r2SCAN meta-GGA gives La5NiZn4 (P4/mmm, No. 123) a density ρ of 6.60 g cm⁻³.
r2SCAN meta-GGA gives LiMgPtSn (F-43m) a length of lattice vector a of 6.438 Å, a density ρ of 8.587 g cm⁻³ and an average distance from each atom to its closest neighbor of 2.788 Å. Experimentally, LiMgPtSn (F-43m) has a = 6.368 Å (powder X-ray diffraction).
r²SCAN+SOC predicts that hole-type charge carriers in InS (indium monosulfide) (I4/mmm, No. 139) (remark: The undoped crystal's own electrons and holes change the coefficient by 10 μV/K or more up to 10¹⁹ per cm³ at 600 K and up to 10²⁰ at 900 K, and the second set's often at heavier doping and lower temperature too. Those values, of which some even have their sign reversed, hang on the gap, and on giving electrons and holes the same relaxation time. r2SCAN usually makes a gap too narrow. HSE06 gives these bands a gap of 0.63 eV) has a (PF/τ)_max (600 K, abs(S) ≥ 100 μV/K) of 29 ×10¹⁰ W/(m K² s).
HSE06 hybrid DFT predicts that YMgTe2 (Amm2) has a theoretical electronic band gap of 0.00 eV.
r2SCAN meta-GGA predicts that MoNi4Pd (F-43m, No. 216) has an elastic shear modulus of 118 GPa, a modulus of elasticity in tension of 303 GPa, a ν of 0.29, a density ρ of 10.2 g cm⁻³, a bulk modulus −V(∂P/∂V) of 241 GPa and an A^U of 0.07.
r²SCAN+U predicts that InVSbO6 (C2/c, No. 15) has a main component Vzz of the EFG tensor at In of 5.97 ×10²¹ V/m², an EFG asymmetry parameter η at the In site of 0.80, an absolute value of eQV_zz/h at the indium nucleus of 111 MHz, a highest pure quadrupole resonance frequency of indium of 17.6 MHz, a main component Vzz of the EFG tensor at V of 6.82 ×10²¹ V/m² and an EFG asymmetry parameter η at the V site of 0.05.
MACE-MPA-0 (machine-learned potential) gives Pd2CuNiIn4Bi2 (P3m1, No. 156) ((2,2) superlattice) a volume of 21.5 A^3/atom.
r²SCAN+rVV10 predicts that C24H18BrCo2KO8 (P-1) has a ΔE_hull of 212 meV/atom, a cohesive energy (E_coh) of 5.20 eV atom⁻¹ and a density ρ of 2.05 g cm⁻³.